DFT results

B3LYP run on orthorhombic Sr4SiGeO8 (No. 22) (remark: without LO-TO splitting) finished: highest phonon wavenumber at q = 0 (without LO–TO splitting) = 869 cm⁻¹
r2SCAN+D3(BJ) run on orthorhombic MgSiN2 (No. 33) (remark: without LO-TO splitting) finished: highest phonon wavenumber at q = 0 (without LO–TO splitting) = 978 cm⁻¹ [measured: highest zone-centre phonon = 1026 cm⁻¹ (wurtzite-derived orthorhombic, powder, Raman)]
DFT-r2SCAN run on monoclinic AgCuLa2Mg2P4 (No. 8) (remark: without LO-TO splitting) finished: highest phonon wavenumber at q = 0 (without LO–TO splitting) = 349 cm⁻¹
DFT-r2SCAN run on MnAl (Pm-3m), -0.8% biaxial strain in the (110) plane (remark: without LO-TO splitting) finished: highest phonon wavenumber at q = 0 (without LO–TO splitting) = 321 cm⁻¹
PET-MAD-S 1.6 (machine-learned potential) run on tetragonal SnHg2SiAs4 (No. 82) (remark: without LO-TO splitting) finished: highest phonon wavenumber at q = 0 (without LO–TO splitting) = 354 cm⁻¹
r2SCAN+rVV10 run on hexagonal AuK5As2 (No. 194) (remark: has imaginary modes; without LO-TO splitting) finished: highest phonon wavenumber at q = 0 (without LO–TO splitting) = 222 cm⁻¹
DFT (LDA) run on tetragonal InCu2Mg3 (No. 123) (remark: doubtful: the k-mesh, or the interpolation on it, may be too coarse; without LO-TO splitting) finished: highest phonon wavenumber at q = 0 (without LO–TO splitting) = 272 cm⁻¹
PET-OMat-S (machine-learned potential) run on trigonal Hg6S5Se (No. 157) (remark: without LO-TO splitting) finished: highest phonon wavenumber at q = 0 (without LO–TO splitting) = 258 cm⁻¹
DFT-HSE06 run on cubic ZnBe2 (No. 227) (remark: without LO-TO splitting) finished: highest phonon wavenumber at q = 0 (without LO–TO splitting) = 751 cm⁻¹
DFT-r2SCAN run on Cd5HgTe6 (P3m1) (remark: without LO-TO splitting) finished: highest phonon wavenumber at q = 0 (without LO–TO splitting) = 159 cm⁻¹
SevenNet-l3i5 (machine-learned potential) run on AlPTe3Se (P1) (remark: without LO-TO splitting) finished: highest phonon wavenumber at q = 0 (without LO–TO splitting) = 365 cm⁻¹
DFT-PBEsol run on Al2O3 (Pnnm) (remark: without LO-TO splitting) finished: highest phonon wavenumber at q = 0 (without LO–TO splitting) = 1169 cm⁻¹ [measured: Al2O3 (corundum, R-3c): highest zone-centre phonon = 751 cm⁻¹ (ceramic, Raman backscattering)]
DFT-PBEsol run on PdPtAgGa (I4/mmm), -1% biaxial strain in the (001) plane (remark: without LO-TO splitting) finished: highest phonon wavenumber at q = 0 (without LO–TO splitting) = 232 cm⁻¹
PET-OMat-S (machine-learned potential) run on rhombohedral AgMoCl6 (No. 148) (remark: without LO-TO splitting) finished: highest phonon wavenumber at q = 0 (without LO–TO splitting) = 335 cm⁻¹
DFT-PBEsol run on monoclinic ordered Si1.5Ge0.5C3 (No. 8), (100)-plane biaxial strain: -0.75% (remark: without LO-TO splitting) finished: highest phonon wavenumber at q = 0 (without LO–TO splitting) = 957 cm⁻¹
PET-OMat-S (machine-learned potential) run on tetragonal Ru2BaSiP (No. 107) (remark: without LO-TO splitting) finished: highest phonon wavenumber at q = 0 (without LO–TO splitting) = 382 cm⁻¹
DFT-PBEsol run on rhombohedral ZrNbCN (No. 160) (remark: without LO-TO splitting) finished: highest phonon wavenumber at q = 0 (without LO–TO splitting) = 628 cm⁻¹
PET-OMat-S (machine-learned potential) run on Ti2CrRh (P4/mmm) (remark: without LO-TO splitting) finished: highest phonon wavenumber at q = 0 (without LO–TO splitting) = 315 cm⁻¹
PBE0 run on 1T-TiSe2 (remark: without LO-TO splitting) finished: highest phonon wavenumber at q = 0 (without LO–TO splitting) = 325 cm⁻¹
HISS run on Rb2ZnCl2Br2 (I4/mmm) (remark: without LO-TO splitting) finished: highest phonon wavenumber at q = 0 (without LO–TO splitting) = 189 cm⁻¹
PET-OMat-S (machine-learned potential) run on monoclinic BiSn6Au3Sb2 (No. 12), +1.5% axial strain along [001] at fixed cross-section (remark: without LO-TO splitting) finished: highest phonon wavenumber at q = 0 (without LO–TO splitting) = 117 cm⁻¹
GFN1-xTB (tight binding) run on trigonal Ge3Si2C (No. 156), (10-10)-plane biaxial strain: -1% (remark: without LO-TO splitting) finished: highest phonon wavenumber at q = 0 (without LO–TO splitting) = 714 cm⁻¹
DFT-r2SCAN run on orthorhombic InTi3N (No. 63) (remark: without LO-TO splitting) finished: highest phonon wavenumber at q = 0 (without LO–TO splitting) = 618 cm⁻¹
DFT-HSE06 run on D022 Ni3V (No. 139), (001)-plane biaxial strain: -1.5% (remark: without LO-TO splitting) finished: highest phonon wavenumber at q = 0 (without LO–TO splitting) = 303 cm⁻¹
DFT-r2SCAN run on double perovskite WCuSr2O6 (remark: without LO-TO splitting) finished: highest phonon wavenumber at q = 0 (without LO–TO splitting) = 842 cm⁻¹ [measured: highest zone-centre phonon = 857 cm⁻¹ (polycrystal, 295 K, Raman)]
r2SCAN+U run on α-Cr2SrO4 (remark: without LO-TO splitting) finished: highest phonon wavenumber at q = 0 (without LO–TO splitting) = 667 cm⁻¹
PET-OMat-S (machine-learned potential) run on cubic Cu3AsSe4 (No. 215) (remark: without LO-TO splitting) finished: highest phonon wavenumber at q = 0 (without LO–TO splitting) = 202 cm⁻¹
r2SCAN+D3(BJ) run on tetragonal ZnLiCsSe2 (No. 119) (remark: without LO-TO splitting) finished: highest phonon wavenumber at q = 0 (without LO–TO splitting) = 378 cm⁻¹
r2SCAN+rVV10 run on orthorhombic InHoBa2Se5 (No. 36) (remark: without LO-TO splitting) finished: highest phonon wavenumber at q = 0 (without LO–TO splitting) = 250 cm⁻¹
AM05 run on orthorhombic ordered Rb0.5Cs0.5O3 (No. 65) (remark: without LO-TO splitting) finished: highest phonon wavenumber at q = 0 (without LO–TO splitting) = 1344 cm⁻¹
SOGGA run on tetragonal ZnBe2MgS4 (No. 111), (001)-plane biaxial strain: +1% (remark: without LO-TO splitting) finished: highest phonon wavenumber at q = 0 (without LO–TO splitting) = 555 cm⁻¹
DFT-HSE06 run on orthorhombic Mo5Ta (No. 65), under 10 GPa pressure (remark: without LO-TO splitting) finished: highest phonon wavenumber at q = 0 (without LO–TO splitting) = 304 cm⁻¹